DFT results

Calculations on Rb₃Fe₂Cl₉ (P-3m1) with r²SCAN+U yield a calculated density of 3.09 g/cm³.
With PBEsol, we obtain for B1 zirconium carbide a λ of 0.172 and a 300 K electron mean free path of 22.16 nm.
Calculations on Eu₂Hf₂O₅S₂ (I4/mmm) with the Hubbard-I limit (on PBEsol, with multiplets scaled to measurement) yield a charge transfer energy ΔCT from the occupied bands to the 4f shell of 1.9 eV and a valency of the lanthanide ion within Hubbard-I of 3.
With PET-MAD, by classical dynamics at 300 K, we obtain for ThTi₂Si₂C (P4/mmm) (temperature: 1600) a linear thermal expansion coefficient at 300 K from molecular dynamics with a universal interatomic potential of 10.0 10⁻⁶/K.
With r²SCAN, we obtain for Zr₃Cu₄Cd (P4/mmm) an E_form of -0.09 eV atom⁻¹.
With r²SCAN, we obtain for LaAuGe (P6₃mc) (remark: doubtful) an electronic DOS in a window of about ±0.2 eV centered on the Fermi energy of 0.197 states/eV per atom.
With r²SCAN+rVV10, we obtain for B2 thorium monotelluride (wavelength: 633, thickness: 10) a smallest eigenvalue of the plasma frequency tensor of 4.38 eV, an optical reflectivity at a wavelength of 633 nm of 42 %, a −ε′/ε″ (633 nm) of 0.00, a CIE 1976 lightness (L*) of 67, an a* of 2 and a b* component in CIE L*a*b* color space of 14.
Calculations on ZnBe2N2 (P42/nmc) with HSE06 yield a theoretical Eg^dir of 4.24 eV, a calculated density of 4.41 g/cm³ and an energy relative to competing phases of 20 meV/atom.
With r²SCAN, we obtain for KIn(SeO₄)₂ (R-3) an E_form of -1.21 eV atom⁻¹.
With r²SCAN, we obtain for NaCrGeS₄ (Pm) a DOS effective mass of electrons mde of 1.00 m₀, a smallest principal value of the conduction-band effective mass tensor of 0.70 m₀, a m*e along the heaviest axis of 2.08 m₀, an energy separation to the next conduction band at the CBM of 1.54 eV, a DOS effective mass md* for holes of 4.39 m₀ and a hole effective mass in the lightest direction of 0.49 m₀.
In the lab, unstrained ScCuO2 (R-3m) shows a volume of 12.75 Å³/atom (diffraction). Calculations on delafossite ScCuO₂ (R-3m) (+2% (10-10) biaxial strain) with PBEsol yield a volume of 12.9 Å³/atom.
With r²SCAN+U, we obtain for FePtOsO₆ (P312) a calculated density of 9.21 g/cm³.
With PBEsol, we obtain for the neutral V(In) defect in InGaN₂ (P-4m2) (relative to the pure elements, supercell of 32 atoms) an E_f of 6.01 eV.
Calculations on LiP₂ (C2/m) with r²SCAN yield a theoretical Eg of 1.03 eV.
With PBEsol, harmonic, we obtain for Sc₄Ir₇Si₆ (Im-3m) a lowest zone-centre optic phonon wavenumber calculated with PBEsol (negative when imaginary) of 72 1/cm, a GGA-PBEsol frequency of the top Gamma-point phonon excluding the LO shift of 407 1/cm, a lowest phonon frequency at cell-doubling q-points (PBEsol, negative if imaginary) of 68 1/cm, a PBEsol frequency of the most unstable phonon mode (negative, or 0 if no mode is unstable) of 0 1/cm, a highest phonon frequency calculated with PBEsol of 413 1/cm and an average phonon frequency (PBEsol) of 220 1/cm.
With r²SCAN, we obtain for Sc₃ZrSb₂ (I4/mmm) an E_form of -0.87 eV atom⁻¹.
When Ga2S3 (Cc) is measured, the optical gap is 3.44 eV (α, monoclinic). With HSE06, we obtain for monoclinic gallium(III) sulfide (Cc) a theoretical Eg of 2.98 eV.
With r²SCAN, we obtain for Li₉Mg₃Ir₄ (P-43m) (spin polarization neglected) a calculated density of 6.59 g/cm³, an E_coh of 3.08 eV atom⁻¹ and a density of states at the Fermi energy of 0.34 per eV per atom.
Calculations on Cs2Nb3Sn5Br (P-3m1) with r²SCAN yield a calculated density of 4.56 g/cm³, an energy relative to competing phases of 176 meV/atom, an E_coh of 3.86 eV atom⁻¹ and a density of states at the Fermi energy of 0.44 per eV per atom.
Experimentally, GeTe (R3m) has a hole mass of 0.3 m_e (2e+20 carriers per cm³, density-of-states). With PW91, we obtain for rhombohedral germanium telluride ((0001) plane strained biaxially by +2%, remaining dimensions unchanged) a hole conductivity effective mass (directional harmonic mean) of 0.285 m₀, a total energy per atom referenced to zero strain of 7.054 meV/atom and a ⟨σ∥⟩ (tension positive) of 1.970 GPa.
Calculations on lithium fluoride (LiF) (Fm-3m) (+0.5% (111) biaxial strain) with SCAN yield an electron band mass of 0.86 m₀.
Calculations on KThF₄ (Pm) with r²SCAN yield an E_form of -3.63 eV atom⁻¹.
Calculations on La₃Pt₂Sn₃ (Cmcm) with r²SCAN yield a maximum local magnetic moment of 0.13 μB, a spontaneous magnetization of 0.04 T and an abs(P(EF)) of 3 %.
With r²SCAN, we obtain for Zr2Cu (I4/mmm) a solar absorptance αs (flat surface) of 39 %, a −ε′/ε″ (633 nm) of 0.00, an optical reflectivity at a wavelength of 633 nm of 55 %, a T_vis (daylight, 10 nm thick film) of 18 %, a polarization-dependent reflectance difference (633 nm) of 14 points and a ⟨ε2^inter⟩ (λ = 800–2500 nm) of 43.0.